At the r²SCAN level, LiZn2BO4 [Pc] shows a net spin moment of 0.00 μ_B/atom.
According to r²SCAN+rVV10, Cs2PdI4Br2 [Imm2] has a volumetric mass density of 5.09 g/cm3, an energy relative to competing phases of 15 meV atom⁻¹ and an atomization energy per atom of 2.66 eV/atom.
According to r²SCAN, intermetallic YPd2Bi [#225] has a volume of 20.5 Å³ per atom.
As measured, NbLiS2 (P63/mmc) has a volume of 15.49 Å³/atom (diffraction). At the rev-vdW-DF2 level, 2H-NbLiS2 shows a volume of 15.7 Å³ per atom.
At the r²SCAN level, Mn2V3O8 [R-3] shows a maximum magnetic moment on an individual atom of 3.81 Bohr magnetons, a saturation magnetization of 1.03 T and an energy advantage of parallel spin alignment over the best alternative arrangement of 1 meV per magnetic atom.
According to r²SCAN+U, the potassium iron oxide K13Fe4O17 [#2] has a volumetric mass density of 2.79 g/cm3 and an energy relative to competing phases of 30 meV atom⁻¹.
At the GGA-PBEsol level, scandium aluminate (ScAlO3) [#161] (on the lattice of GaAlO3) shows a theoretical energy band gap of 4.94 eV.
Experimentally, PbI2 (R-3m) has a volume of 41.84 Å³/atom (diffraction). According to GGA-PBE, PbI2 [Pbcn] has a volume of 47.0 Å³ per atom.
At the r²SCAN+rVV10 level, the gadolinium yttrium iodide GdYI6 [#148] shows a maximum magnetic moment on an individual atom of 7.01 Bohr magnetons, a saturation magnetization of 0.25 T and an energy advantage of parallel spin alignment over the best alternative arrangement of 0.0 meV per magnetic atom.
At the rev-vdW-DF2 level, NH4In2I3 [P3m1] shows a volume of 22.6 Å³ per atom.
According to r²SCAN, VBO4 [#141] has a volumetric mass density of 4.40 g/cm3, an energy relative to competing phases of 162 meV atom⁻¹ and an atomization energy per atom of 6.05 eV/atom.
Measurements on ZnSe (F-43m) find a Poisson's ratio of 0.28 (polycrystal, CVD), a longitudinal speed of sound of 4.58 km/s, a transverse speed of sound of 2.46 km/s and a Debye temperature of 270 K (calorimetric, T to 0 limit, from fit to heat capacity data). According to GGA-PBEsol, zinc-blende ZnSe [F-43m] has a ν (Hill average) of 0.309, a longitudinal wave speed c_L in a polycrystal of 4.396 km s⁻¹, a transverse acoustic velocity v_T in polycrystalline form of 2.312 km s⁻¹ and a Debye temperature from elastic constants of 273.4 K.
According to r²SCAN+rVV10, RaPoO3 [R3m] has a net spin moment of 0.00 μ_B/atom.
According to MS2, a 2D form of cadmium chloride (CdCl2) (two layers, turned 180°, Cl over Cd) has an E_vac − E_CBM of 3.99 eV.
At the r²SCAN level, HfRuP [Pnma] shows an E_f of -1.16 eV/atom.
According to optB86b-vdW, NbK2OBr5 [#44] has a volume of 29.7 Å³ per atom.
At the r²SCAN level, Ag2BaF4 [P4/mmm] shows an E_f of -2.38 eV/atom.
At the WC level, MoWN2 [P-6m2] shows an electronic density of states near the Fermi level (within about 0.2 eV) of 0.515 states/eV per atom and a Fermi velocity averaged over the Fermi surface of 6.368 10⁵ m/s.
At the r²SCAN level, BaAlO4B [#19] shows a volume of 14.7 Å³ per atom.
At the AM05 level, fcc rhodium shows an electronic density of states near the Fermi level (within about 0.4 eV) of 1.349 states/eV per atom.
According to PBE+D3(BJ), a 2D form of germanium disulfide (GeS2) [#137] (3 layers) has an energy of cleavage of 0.33 J m-2.
At the GGA-PBEsol level, intermetallic VZn3 [#221] (at 8 GPa) shows an elastic tensor component C44 of 117.7 GPa, a ν (Hill average) of 0.281, a longitudinal wave speed c_L in a polycrystal of 5.982 km s⁻¹, a transverse acoustic velocity v_T in polycrystalline form of 3.302 km s⁻¹ and a Debye temperature from elastic constants of 470.0 K.
According to r²SCAN, intermetallic BaSr6Pd [#87] has a volumetric mass density of 3.26 g/cm3, an atomization energy per atom of 2.25 eV/atom and a density of states at the Fermi level of 0.88 per eV per atom.
According to mBJ, double perovskite barium indium niobate has a theoretical energy band gap of 4.35 eV.
Measurements on H2MoO4(H2O)1 (P21/c) find a density of 3.124 g/cm³ (given as specific gravity). According to r²SCAN+U+rVV10, MoO3·2H2O [#1] has a volumetric mass density of 2.80 g/cm3 and an energy relative to competing phases of 23 meV atom⁻¹.
According to r²SCAN, Mg2TaN3 [Cc] has an E_f of -1.31 eV/atom.
According to MS2, the (110) surface of RuIrGaAl [P4mm] (4.2 Å film) has an electron work function of 4.83 eV.
According to HSE06, LuAsO3 [#62] has a theoretical min. direct gap of 4.48 eV.
According to PET-OMAD-S (machine-learned potential), ordered InAs0.75Sb0.25 [#156] has a volume of 29.8 Å³ per atom.
In the lab, ZnS (cubic, F-43m) at ambient pressure shows a band gap of 3.68 eV (298 K). According to GW (G0W0 from PBE), zincblende zinc sulfide (at 3 GPa) has a theoretical energy band gap of 3.54 eV.
According to PET-MAD-S 1.6 (machine-learned potential), ordered InSe0.5S0.5 [#31] (remark: doubtful: it relaxed to a cell whose proportions differ from the given one's by over 8%) has a lowest q = 0 optical phonon frequency ν_opt (minus sign if imaginary) of 38.22 cm-1.
At the GGA-PBE level, SiC [P3m1] shows a total energy per atom referenced to the wurtzite (B4) structure of -2.54 meV atom⁻¹.